First-principles data

[LDA] SrAgP (P63/mmc): lowest zone-centre optic mode frequency (negative when imaginary) = 80.86 cm^-1
[PET-OMat-S+D3(BJ) (machine-learned potential)] zinc-blende CdTe (F-43m), +1% biaxial strain in the (001) plane: elastic strain energy = 0.529 meV atom⁻¹, average of the two in-plane principal stresses (tension taken as positive) = 0.277 GPa
[r2SCAN+U] LiNiFe4O8 (C2/m): E_f = -1.64 eV atom⁻¹
[HSE06, on the structure from r2SCAN+rVV10] perovskite KMgF3 (Pm-3m): ε_∞ (HSE06) = 2.00 [observed: electronic permittivity = 1.85 (single crystal, infrared reflectivity at room temperature)]
[r2SCAN+rVV10] MgH2F4 (Fdd2), (111) surface: surface formation energy = 0.31 J/m²
[HSE06] C2Li2MgO6 (R-3): E_f = -2.02 eV atom⁻¹
[r²SCAN] NiAs-type ScTe, +2.4% uniaxial strain along [0001], other dimensions held (remark: without LO-TO splitting): highest Γ-point phonon frequency = 197 cm^-1
[r2SCAN+U] Fe3O5 (P-1): maximum local moment m_max = 3.96 μB, saturation magnetic polarisation J_s = 0.14 T, absolute value of the spin polarization at E_F = 22 %, lowest energy among non-FM spin configurations, referenced to FM = -156.6 meV per magnetic atom
[r²SCAN] Sn3Si (F-43m): α_V/3 at room temperature (r2SCAN, full QHA) = 6.1 ×10⁻⁶ K⁻¹, absolute ratio of negative- to positive-Grüneisen mode contributions to thermal expansion at room temperature, calculated with r²SCAN = 17 %, r2SCAN thermal pressure coefficient in the high-temperature limit = 0.94 MPa/K
[PBEsol+DMFT at 600 K] MnNaO2 (Cmc2_1), double counting: following, kelvin: 600: magnetic-ion contribution to the states at the poorer edge of the DMFT gap (0 if there is no gap or a wide band sets it) = 59 %
[r²SCAN] B2Ta (P-6m2): E_f = -0.57 eV atom⁻¹ [observed: B2Ta (hexagonal, P6/mmm): formation enthalpy = -209.2 kJ/mol, or -0.7227 eV/atom (298 K)]
[PBEsol] wurtzite InN, -2.4% biaxial strain in the (0001) plane: single-crystal elastic constant C44 = 42.44 GPa, elastic strain energy = 14.70 meV atom⁻¹, average of the two in-plane principal stresses (tension taken as positive) = -6.425 GPa, Voigt-Reuss-Hill Poisson ratio ν_VRH = 0.347, polycrystalline longitudinal sound velocity = 5.612 km s⁻¹, speed of sound (shear waves, polycrystal) = 2.714 km s⁻¹ [observed: InN (P63mc): C44 = 55 GPa (film, grazing-incidence inelastic x-ray scattering)]